Computed values

PBEsol predicts that calcium metaniobate (CaNb2O6) (#12) has a mean electronic dielectric constant ε<sub>∞</sub> of 4.292, an isotropically averaged linear thermal expansion coefficient (TEC) at 300 K of 4.952 ppm/K, a Grüneisen coefficient at a temperature of 300 K of 0.623, a heat capacity C<sub>p</sub> at 300 K of 171.27 J/(mol K), an absolute entropy at 298.15 K of 177.84 J/(mol K) and a static refractive index n(0) averaged over directions of 2.072. When CaNb2O6 (Pbcn) is measured, the heat capacity is 171.8 J/(mol K) (298.15 K), the standard entropy is 167.3 J/(mol K) (298.15 K, low-temperature heat capacity) and the refractive index is 2.07 (along a, alpha index). r²SCAN predicts that Ba<sub>2</sub>Cu<sub>6</sub>P<sub>3</sub> (#189) has an energy above the convex hull of 28 meV/atom, an E<sub>coh</sub> of 3.94 eV per atom, a N(E<sub>F</sub>) of 0.13 per eV per atom, a band value of the electronic specific heat coefficient of 3.5 mJ/(mol K²) and a calculated density of 5.65 g/cm3.